DFT results

Calculations on TaAl3 (space group Pm-3m) with DFT-HSE06 yield a minimum optical phonon frequency ω_min at the Γ point (imaginary modes negative) of 197.5 cm^-1. With N12, we obtain for Lu2 Nb1 Se8 Ta1 (space group C2) a calculated band gap of 0.0 eV. Calculations on K4 Nb2 O23 Si8 (space group P-1) with DFT-r2SCAN yield an average volume per atom of 14 Å³/atom. With rVV10, we obtain for Bi1 S4 Sb3 Te2 (space group Cm) (uniaxial [010] strain of -2%) (remark: without LO-TO splitting) an ω_max(Γ) of 240 cm^-1. With r²SCAN with HSE06 band edges, we obtain for N substituting for O (N(O)) in langasite-type La3Ga5SnO14 (6g (0.08, 0.23, 0.76), in the defect's most favourable growth limit) (remark: By its imaginary polar vibration the perfect crystal would distort at 0 K, and these numbers are for the undistorted form) an energy of formation for net charge +3 with the electron chemical potential at the VBM of -1.52 eV, an energy of formation for net charge 0 with the electron chemical potential at the VBM of 2.82 eV and an energy of formation for net charge -1 with the electron chemical potential at the VBM of 5.14 eV. Calculations on Br1 I2 La2 (space group R-3m) with r²SCAN+rVV10 yield an exfoliation energy of 13.57 meV/Å². Calculations on C16H11NO2 (space group P-1) with r²SCAN+rVV10 yield a convex hull distance ΔE_hull of 232 meV per atom, an E_coh of 5.39 eV per atom and a ρ_calc of 1.48 g/cm³. Calculations on Br3 Nb1 Se1 (space group P2/c) with r²SCAN+rVV10 shifted to the HSE06 gap yield a refractive index in the long-wavelength limit of 2.46, an electronic dielectric constant of 6.06, a real part of the complex refractive index at 589 nm of 2.75, a long-wavelength Δn of 0.324, a birefringence at a wavelength of 589 nm of 0.652 and a direct absorption edge (α = 1 μm⁻¹) of 1.97 eV. In the lab, Ga2 S5 Sr2 (Pbca) shows a volume of 23.40 Å³/atom (diffraction). Calculations on Ga2 S5 Sr2 (space group Pbca) with DFT-r2SCAN yield an average volume per atom of 24 Å³/atom. With DFT-HSE06, we obtain for a (10-10)-oriented surface of paraelectric BaAl2O4 (outermost layer Al2O, subsurface 2 O, from the bulk band edges) a surface ionization energy of 7.7 eV. With r²SCAN+rVV10, we obtain for C22H28MnN4O6 (space group P-1) an elastic stiffness C24 of 6.1 GPa, an elastic stiffness C25 of 3.7 GPa, an elastic stiffness C26 of 0.3 GPa, an elastic stiffness C34 of 4.2 GPa, an elastic stiffness C35 of 23.5 GPa and an elastic stiffness C36 of 5.6 GPa. With DFT-r2SCAN, we obtain for As4 Co6 Y1 (space group P-6m2) a worst-axis resistivity scaling figure of merit ρ0 × λ of 86.5 ×10⁻¹⁶ Ω m². Calculations on Au1 Nb1 Ni1 (space group C2/m) with DFT-r2SCAN yield a Nb 4d contribution to N(EF) in states per eV per Nb atom of 0.87, a Ni 3d contribution to N(EF) in states per eV per Ni atom of 0.48 and an Au 5d contribution to N(EF) in states per eV per Au atom of 0.086. With DFT-r2SCAN, we obtain for TaNb4C4 (space group I4/m) a Bader volume averaged over Ta sites of 15.5 Å³, a Bader volume averaged over Nb sites of 12.2 Å³ and a Bader volume averaged over C sites of 11.5 Å³. Calculations on a neutral vacant Rh site (Va(Rh)) (site 2 of 3) in Ge3 Hf1 La2 Rh4 (space group P-4m2) (supercell of 30 atoms) with DFT-r2SCAN yield a mean density of states in a window of roughly ±0.4 eV centred on EF of 0.589 states/eV per atom. With DFT-r2SCAN, we obtain for the (100) surface of HfIr3 (space group Pm-3m) (ending in half a plane of Ir over HfIr) a specific surface energy of 3.1 J/m^2. With DFT-r2SCAN, we obtain for Ba1 N4 U2 (space group Fd-3m) a principal component of the electric field gradient at the barium site of 0.00 ×10²¹ V/m², a principal component of the electric field gradient at the nitrogen site of 0.013 ×10²¹ V/m², an asymmetry parameter of the electric field gradient at N of 0.00, a N NQCC (absolute value) of 0.0064 MHz and a highest ν_NQR(N) of 0.0048 MHz. With r²SCAN-L, we obtain for In3 Ti1 (space group I4/mmm) a formation energy from the elements of -0.1 eV per atom. Calculations on S substituting for O (S(O)) in C6H4CsNO3 (space group P21/c) (defect on 4e at 0.3, 0.07, 0.97, at the chemical potentials of the phases the host would decompose to) with r²SCAN+rVV10 with HSE06 band edges yield an energy of formation for net charge 0 with the electron chemical potential at the VBM of 0.83 eV and an energy of formation for net charge -1 with the electron chemical potential at the VBM of 4.67 eV. Calculations on La1 Ru3 Si2 (space group P6/mmm) with DFT-r2SCAN yield a Bader volume averaged over La sites of 20.6 Å³, a Bader volume averaged over Ru sites of 19.0 Å³ and a Bader volume averaged over Si sites of 11.2 Å³. Calculations on a (11-20)-oriented surface of Ba1 Bi1 Cu1 (space group P-6m2) (slab thickness = 4.6 Å) with HISS (remark: doubtful: it includes the strain energy of another functional's geometry) yield a specific surface energy of 0.6 J/m^2. With DFT-r2SCAN, we obtain for Fe4CoPt2Ga (space group P4/mmm) a maximum magnetic moment on an individual atom of 3.03 Bohr magnetons, a magnetization of 1.57 T, a magnitude of the spin polarization at the Fermi level of 44 % and an energy of the lowest non-ferromagnetic order relative to the ferromagnetic state of 10 meV per magnetic atom. With DFT-r2SCAN, we obtain for C3 Sc4 Si3 Ti2 (space group C2/c) a dNN(Ti–C) of 2.09 Å, a dNN(Sc–C) of 2.29 Å and a nearest-neighbour Si–Si distance of 2.49 Å. Calculations on KBS2 (space group R-3c) with DFT-HSE06 yield an electronic dielectric constant of 3.27, a refraction index of 1.81, a birefringence magnitude of 0.330, an optical reflectivity at photon energies below Eg of 0.083 and an electronic dipole polarizability of 10.2 Å³ per formula unit.